Computed values

SrTe (Fm-3m) (on the lattice of BaTe) was studied in PBEsol, where its calculated bandgap equals 1.89 eV. As measured, unstrained SrTe (Fm-3m) has a smallest direct gap of 3.6 eV (optical spectroscopy).

Within DD-RSH-CAM with spin-orbit coupling, Tl2HgGeS4 (I-42m) is found to have a calculated bandgap of 1.51 eV.

Within r2SCAN, Mg2ThSiN4 (I-42m) is found to have a calculated bandgap of 3.04 eV.

Within HSE06, orthorhombic Zn₂SbI (Pna2₁) is found to have a calculated bandgap of 2.03 eV.

Within HSE06, TiBrF3 (P4/mmm) is found to have a calculated bandgap of 0.92 eV.

Within PBE, cubic Mg₄Ru₇As₆ (Im3̄m) is found to have a calculated bandgap of 0.00 eV.

Within PBE0, orthorhombic KPO₂F₂ (Pnma) is found to have a calculated bandgap of 7.97 eV.

Within r2SCAN, cubic Zr₃TaCN₃ (Pm3̄m) is found to have a calculated bandgap of 0.00 eV.

rhombohedral C (R3̄m) (biaxially strained by -1% in the (0001) plane) was studied in HSE06, where its calculated bandgap equals 0.00 eV. When unstrained C (diamond) is measured, the band gap is 5.5 eV (indirect, CVD diamond, EELS).

matlockite-type BiOCl was studied in r2SCAN+D4, where its calculated bandgap equals 3.02 eV. Experiment gives it a band gap of 3.3 eV (matlockite, indirect, approximate).

An isolated sheet of TiBr₂ (+2.4% uniaxial strain along the shortest lattice vector) was studied in r2SCAN+rVV10, where its calculated bandgap equals 0.23 eV.

Within GW (G₀W₀@PBE), stishovite (SiO₂) (P4₂/mnm) ([100] axis strained by +2%, remaining dimensions unchanged) is found to have a calculated bandgap of 8.06 eV. As measured, unstrained SiO2 (P42/mnm) has an optical gap of 8.75 eV (single crystal, 290 K, optical absorption threshold).

BaTaNbO6 (Pmc21) was studied in PBEsol, where its calculated bandgap equals 2.73 eV.

hexagonal Sc₂B₂Cl (P6₃/mmc) was studied in r2SCAN+rVV10, where its calculated bandgap equals 0.00 eV.

tetragonal B₂NP (I4̄2d) (biaxially strained by +1.5% in the (110) plane) was studied in vdW-DF-C09, where its calculated bandgap equals 2.28 eV.

hexagonal TaAs (P6̄m2) was studied in PBEsol, where its calculated bandgap equals 0.00 eV.